First-principles data

formula; symmetry; system; method; remark; result; expt.
KAg₂PS₄; I4̄2m; -; B3LYP; -; "unit-cell edge length a 6.679 Å; lattice constant c 8.862 Å"; a = 6.647, c = 8.169 Å (diffraction)
Co2Pd2Ni3; Cm; +3% shear strain between [010] and [100]; HSE06; -; computed band gap 0.00 eV; -
Ba-Pt-Zn compound Ba₃Pt₃Zn₈; Immm; -; r²SCAN; -; volume 22.6 Å³ per atom; -
cubic Laves phase ZrCr₂; -; -; revPBE+D3; -; "elastic constant C33 267 GPa; elastic constant C44 63.0 GPa; elastic constant C66 63.0 GPa"; -
rubidium sodium phosphide (RbNa₂P); Pmmn; -; GGA-PBEsol; -; lowest ω_opt(Γ) (< 0 if imaginary) 52.33 cm⁻¹; -
Sr-Y-In compound SrY₅In₆; Immm; -; r²SCAN; -; heat of formation -0.58 eV atom⁻¹; -
Pt-Ti-Al compound Pt₂TiAl; I4/mmm; -; r²SCAN; -; ⟨ε2^inter⟩ (800–2500 nm) 21; -
Sr2CaUAs4; P2/m; -; r2SCAN+rVV10; -; maximum ρλ over the transport axes 257 ×10⁻¹⁶ Ω m²; -
potassium technetium chloride (K₂TcCl₆); Fm3̄m; -; r2SCAN+rVV10; -; "distance to the convex hull 0.0 meV/atom; cohesive energy 3.53 eV atom⁻¹; volumetric mass density 2.82 g/cm³"; -
Sr3Pt2; R-3; -; r²SCAN; -; "volume-specific absorption cross-section σ_abs/V of a small sphere in H₂O (400–700 nm) 24 μm²/μm³; volume-specific absorption cross-section σ_abs/V of a small sphere in H₂O (700–1350 nm) 9.3 μm²/μm³"; -
yttrium bismuth vanadium oxide (YBi₃V₄O₁₆); C222; -; r²SCAN; -; "main component Vzz of the EFG tensor at Y 3.86 ×10²¹ V/m²; quadrupole asymmetry parameter for yttrium 0.28"; -
neptunium iodide (NpI₃); P6₃/m; -; GGA-PBEsol; not the ground state; heat of formation -0.97 eV atom⁻¹; NpI3 (Cmcm): formation enthalpy -120 kcal/mol (298 K)
niobium sulfide (NbS₄); C2/c; As atom occupying a S lattice site (AsS), site 8f at 0.25 0.44 0.56; r2SCAN+rVV10 with HSE06 band edges; -; "0–0 transition energy for electron capture starting from charge state 0 0.87 eV; reorganisation energy λ for electron capture by a centre of charge 0 0.12 eV; average phonon energy for electron capture in charge state 0 28 meV; lower bound on the Huang–Rhys factor S for electron capture in charge state 0 4.3; classical barrier for nonradiative electron capture in the 0 charge state 1.17 eV; PL band maximum ħω_max for radiative capture of a CBM electron in charge state 0 0.75 eV"; -
Ti-Mn-Pd compound TiMnPd₆; P4/mmm; -; LAK; -; magnetic moment per atom 0.57 μB per atom; -
Ti; Ibam; -; r²SCAN; -; incompressibility 112 GPa; Ti (P63/mmc): bulk modulus 105.1 GPa (isothermal)
AgCu(BF₄)₂; P3̄m1; -; r2SCAN+SOC; "The undoped crystal's own electrons and holes change the coefficient by 10 μV/K or more up to 10¹⁹ per cm³ at 600 K and up to 10²⁰ at 900 K, and the second set's often at heavier doping and lower temperature too. Those values, of which some even have their sign reversed, hang on the gap, and on giving electrons and holes the same relaxation time. r2SCAN usually makes a gap too narrow. HSE06 gives these bands a gap of 3.28 eV; The holes are so heavy that they may hop rather than move in bands, which the calculation assumes"; undoped Seebeck coefficient at 900 K in the density-of-states scattering model -550 μV/K; -
SrCu(TeO₃)₂; C2/c; -; r2SCAN+U; without scattering by spins; "BTE-calculated LTC along the a axis at 300 K using r2SCAN+U 1.77 W/m·K; lattice thermal conductivity along the b axis at 300 K (BTE, r2SCAN+U) 3.19 W/m·K; c-axis lattice thermal conductivity at 300 K from the Boltzmann transport equation with r2SCAN+U 2.22 W/m·K; r2SCAN+U Boltzmann-transport lattice thermal conductivity κl along the highest-κ direction at 300 K 3.19 W/m·K; directionally averaged isotopically pure lattice thermal conductivity κ_lat at 300 K from the Boltzmann transport equation with r²SCAN+U 2.41 W/m·K"; -
orthorhombic BeSiN2; Pna21; -; r2SCANh; -; "computed smallest direct gap 6.72 eV; volumetric mass density 3.26 g/cm³"; density 3.24 g/cm³ (298 K, X-ray)
Cu₄Al₂InBS₈; C2; -; SCAN; -; mh* (harmonic average over directions) 0.923 m_0; -
BiSbTe₂S; R3m; -; r2SCAN+SOC; The undoped crystal's own electrons and holes change the coefficient by 10 μV/K or more up to 10¹⁸ per cm³ at 300 K, up to 10¹⁹ at 600 K and up to 10²⁰ at 900 K, and the second set's often at heavier doping and lower temperature too. Those values hang on the gap, and on giving electrons and holes the same relaxation time. r2SCAN usually makes a gap too narrow. HSE06 gives these bands a gap of 0.05 eV; "undoped conductivity σ along lattice vector a divided by scattering time τ at 600 K 0.96 ×10¹⁸ per Ω m s; undoped conductivity σ along lattice vector a divided by scattering time τ at 900 K 3.0 ×10¹⁸ per Ω m s; c-axis electrical conductivity per relaxation time σ/τ of the undoped material at 600 K 0.29 ×10¹⁸ per Ω m s; c-axis electrical conductivity per relaxation time σ/τ of the undoped material at 900 K 0.82 ×10¹⁸ per Ω m s"; -
magnesium zirconium nitride (MgZrN₂); I4₁/amd; vacancy: N; r2SCAN, with the LDA for the positron; -; "perfect-crystal positron annihilation lifetime 129 ps; integrated e⁺ probability for r ≤ 2 Å around V_N 23 %"; -
lithium aluminum titanium oxide (LiAlTiO₄); P2₁2₁2₁; -; r2SCANh, of the electrons alone, at long wavelengths; -; "linear birefringence 0.029; refr. index 1.907"; -
tin lead titanium oxide (SnPbTi₂O₆); I4mm; -; r²SCAN; doubtful: two programs disagree under PBEsol; static εr 37.9; -
nickel ruthenium silicide (Ni₃RuSi₄); Pm; -; r²SCAN; -; elastic constant C46 5.0 GPa; -
TiMo₃Si₂C₆; P3m1; -; GGA-PBEsol; -; heat of formation 0.24 eV atom⁻¹; -
scheelite SrWO₄; I4₁/a; -; HSE06 with spin-orbit coupling where it matters, at 300 K; -; "HSE06 hole DOS mass 3.76 m_0; conduction-band DOS effective mass from HSE06 3.68 m_0"; -
CrB-type YGe; Cmcm; -1.6% biaxial strain in the (001) plane; PET-OMAD-S (machine-learned potential); -; lowest ω_opt(Γ) (< 0 if imaginary) 106.2 cm⁻¹; -
montroydite (HgO); Pnma; -; vdW-DF-cx; doubtful: it relaxed to a cell whose proportions differ from the given one's by over 8%; computed band gap 0.37 eV; band gap 1.9 eV (montroydite)
cesium copper molybdenum sulfide (Cs₂CuMoS₄); Fddd; -; r2SCAN+rVV10; -; "distance to the convex hull 11 meV/atom; cohesive energy 4.03 eV atom⁻¹; volumetric mass density 3.90 g/cm³"; -
PtAsSe₄; C2/m; -; r2SCAN+rVV10; -; density of states at the Fermi level with spin-orbit coupling 0.43 per eV per atom; -
Li-Mg-Tl compound LiMgTl; P6₃/mmc; -; r²SCAN; -; density of states at the Fermi level with spin-orbit coupling 0.31 per eV per atom; -
Al₂CO; P4̄m2; -; AFQMC; -; cohesive energy 5.799 eV atom⁻¹; -